{"formula": "C10H16CdN2O4S4", "sg": "P-1", "xc": "r2SCAN+rVV10", "atomic volume [Å3/atom]": 10.6, "lab value": "volume = 11.50 Å³/atom (294 K, diffraction)"}
{"formula": "Hf2ZrNi4Sb4", "sg": "I-42m", "case": "negative charge carriers (e⁻)", "xc": "r2SCAN + spin-orbit coupling", "remark": "The undoped crystal's own electrons and holes change the coefficient by 10 μV/K or more up to 10¹⁸ per cm³ at 600 K and up to 10¹⁹ at 900 K, and the second set's often at heavier doping and lower temperature too. Those values hang on the gap, and on giving electrons and holes the same relaxation time. HSE06 gives these bands a gap of 0.87 eV", "maximum PF/τ at 300 K [×10¹⁰ W/(m K² s)]": 14, "maximum PF/τ at 600 K [×10¹⁰ W/(m K² s)]": 44, "maximum PF/τ at 900 K [×10¹⁰ W/(m K² s)]": 77}
{"formula": "Li5RuO4", "sg": "C2/m", "xc": "DFT-r2SCAN", "E_form [eV atom⁻¹]": -1.87}
{"formula": "ScHf2N", "sg": "P21/m", "xc": "DFT-r2SCAN", "E_form [eV atom⁻¹]": -1.05}
{"formula": "V3CP", "sg": "Pnma", "xc": "DFT-r2SCAN", "electric field gradient Vzz at C [×10²¹ V/m²]": -0.80, "C quadrupolar asymmetry parameter ηQ": 0.35, "electric field gradient Vzz at P [×10²¹ V/m²]": 1.74, "P quadrupolar asymmetry parameter ηQ": 0.44}
{"formula": "orthorhombic BaTiO3", "xc": "DFT-r2SCAN", "spontaneous polarization Ps [μC/cm2]": 43.6, "upper bound on the polarization switching barrier [meV/atom]": 8.3, "upper limit on the depth of the polar energy well [meV/atom]": 8.3, "upper bound on the ideal switching field [MV/cm]": 3.6, "nonpolar reference energy per atom above the polar state [meV/atom]": 8.3, "lab value": "spontaneous polarisation = 36 μC/cm² (orthorhombic perovskite)"}
{"formula": "PmOCl", "sg": "P4/nmm", "xc": "DFT-r2SCAN", "remark": "4f levels left out", "energy above the convex hull [meV/atom]": 0.0, "mass density [g/cm³]": 5.97}
{"formula": "Ba2CoIr3O12", "sg": "C2/m", "xc": "r2SCAN+U", "spontaneous magnetization [T]": 0.048, "degree of spin polarisation at the Fermi energy [%]": -4}